Tc3Ru (P63/mmc) by r2SCAN meta-GGA -> CIELAB lightness 83, CIELAB a* 1, b* (CIELAB color) -5, C*_ab 5
AmBiCaO6Sr (P-1) by r2SCAN meta-GGA -> magnetic moment 0.00 μ_B/atom
Co3Mo (R-3m) by MACE-MPA-0 (machine-learned potential) -> enthalpy of formation -0.03 eV/atom [observed: Co3Mo (P63/mmc): formation enthalpy -21.2 kJ/mol (298 K, solid-electrolyte emf data)]
InNi2Sm2 (Cmmm) by r2SCAN meta-GGA -> bulk modulus K 78 GPa